DFT results

Compound; Symmetry; System; Method; Remark; Result; measured
intermetallic MnAu4; I4/m, no. 87; -; DFT-r2SCAN; -; "average QTAIM atomic volume of Mn 11.1 Å3; average QTAIM atomic volume of Au 18.6 Å3"; -
zircon-type ZrSiO4; -; Nb substituting for Zr; r2SCAN with HSE06 band edges; -; free-to-bound emission linewidth at 300 K (hole capture in charge state 0) 0.65 eV; -
(110) rock salt SnSe surface; Fm-3m, no. 225; half a plane of SnSe termination above SnSe; r2SCAN+rVV10; -; directionally averaged tensile surface stress 0.1 N/m; -
intermetallic La4Zn3Sn; R-3m, no. 166; -; DFT-r2SCAN; -; Fermi-level DOS including spin-orbit effects 1.08 per eV per atom; -
titanium aluminum carbide TiAlC2; P4/mmm, no. 123; -; DFT-PBEsol; -; cell volume per atom 10 A^3/atom; -
calcium tin oxide CaSn2O4; Imma, no. 74; positive charge carriers (holes); HSE06 + SOC; -; "thermoelectric power (TEP) at 900 K with doping of 1e+18 per cubic centimetre 698 μV K⁻¹; thermoelectric power (TEP) at 900 K with doping of 1e+19 per cubic centimetre 500 μV K⁻¹; thermoelectric power (TEP) at 900 K with doping of 1e+20 per cubic centimetre 305 μV K⁻¹; thermoelectric power (TEP) at 900 K with doping of 1e+21 per cubic centimetre 127 μV K⁻¹"; -
calcium zirconium tungsten nitride Ca3Zr3WN8; R-3m, no. 166; -; DFT-r2SCAN; -; "in-plane (ab) hole effective mass 0.43 m0; m_h* (∥ c) 2.2 m0"; -
(11-20) intermetallic Y4CuZn2Ga surface; R-3m, no. 166; 4.9 Å film; DFT-r2SCAN; -; DOS within ~0.2 eV of E_F 1.119 states/eV per atom; -
orthorhombic Ag2Se; -; -; r2SCAN+rVV10; -; E_f -0.1 eV atom⁻¹; formation enthalpy = -42.72 kJ/mol (powder, 298.15 K, EMF of solid-state galvanic cells)
Ge4Si11C; Pm; -; DFT-r2SCAN; -; "lattice parameter along the a axis 6.576 angstrom; b 3.799 angstrom; lattice parameter c 12.58 angstrom"; -
NH4K6Na4Tl4Be6AlF30; Cm, no. 8; -; r2SCAN+rVV10; -; calculated band gap E_g 5.7 eV; -
intermetallic Ba4PtAg3; Pmm2, no. 25; -; DFT-r2SCAN; -; "CIE 1976 lightness 72; a* (CIELAB colour) 4; b* 2; CIELAB chroma C* 4"; -
W2RhAg; P4/mmm; -; DFT-PBEsol; -; DOS within ~0.4 eV of E_F 0.828 states/eV per atom; -
RbBaBiInO6; F-43m, no. 216; -; DFT-r2SCAN; -; "charge-current spin polarization P_j (majority spin positive) -99 %; smallest principal value of the plasma frequency tensor 1.28 eV; largest principal plasma frequency 1.28 eV; ρ × λ 45.9 10⁻¹⁶ Ω m²; (ρλ)_min (best transport axis) 45.9 10⁻¹⁶ Ω m²; worst-axis ρλ product 45.9 10⁻¹⁶ Ω m²"; -
Ba8GeN2; C2/m; -; r2SCAN+rVV10; -; "Ba 5p electron count per atom (filled states) 6.0; centroid of the occupied Ba 5p PDOS (E_F = 0) -14.11 eV; Ge 4s electron count per atom (filled states) 1.8; centroid of the occupied Ge 4s PDOS (E_F = 0) -7.20 eV; Ge 4p electron count per atom (filled states) 4.0; centroid of the occupied Ge 4p PDOS (E_F = 0) -0.86 eV"; -
lanthanum rhodium aluminum silicide La3RhAl3Si2; P-62m, no. 189; -; DFT-r2SCAN; -; "real relative permittivity (n² − k²) at 633 nm 9.3; imaginary permittivity ε″ at 633 nm 26"; -
barium ruthenium oxide Ba2Ru3O10; C2/m, no. 12; -; DFT-r2SCAN; -; "maximum magnetic moment on an individual atom 1.44 μ_B; net magnetization 0.00 T; energetic preference for ferromagnetism over the lowest-lying alternative ordering -90 meV per magnetic atom"; -
neodymium rhenium carbide Nd12Re5C15; P-62m, no. 189; -; DFT-r2SCAN; -; "interband imaginary permittivity ε″ at 3 eV 15; interband imaginary permittivity ε″ at 5 eV 8.6"; -
Hf(SeO3)2; R3, no. 146; -; r2SCAN+rVV10; -; "shortest Se–O bond length 1.70 angstrom; shortest Hf–O bond length 2.07 angstrom"; -
francium strontium arsenide FrSrAs; P4/nmm, no. 129; -; r2SCAN+rVV10; -; "V_zz at the Fr nucleus -6.29 ×10²¹ V/m²; asymmetry parameter η of the Fr EFG tensor 0.00; V_zz at the Sr nucleus 4.47 ×10²¹ V/m²; asymmetry parameter η of the Sr EFG tensor 0.00; abs(C_Q) for Sr 33.0 MHz; highest zero-field quadrupole resonance frequency of the Sr nuclei 5.49 MHz"; -
Pd6SnSbTe; I4mm; -; DFT-r2SCAN; -; density of states at the Fermi level 0.30 per eV per atom; -
Nb2OF8; P2/c; -; r2SCAN+rVV10; -; "K/G 2.18; speed of sound (longitudinal) 2.58 km/s; transverse speed of sound 1.38 km/s; Debye sound velocity v_D 1.54 km/s; Debye temperature θ_D 189 K; minimum lattice thermal conductivity 0.51 W/m-K"; -
calcium indium oxide CaIn2O4; Fd-3m, no. 227; at 600 K; DFT-r2SCAN; -; "lattice contribution to the thermal conductivity 6.8 W/m-K; isotopically pure lattice thermal conductivity 6.8 W/m-K; lattice thermal conductivity of a polycrystal with 100 nm grains 4.2 W/m-K; phonon thermal diffusivity D_ph 2.5 mm²/s; volumetric specific heat at constant volume 2.74 MJ/(m³ K); heat-capacity-weighted anharmonic linewidth (% of frequency) 3.6"; -
CdZn4S2Te3; Cm; -; DFT-r2SCAN; doubtful; orientationally averaged effective hole mass (harmonic average) 0.267 m0; -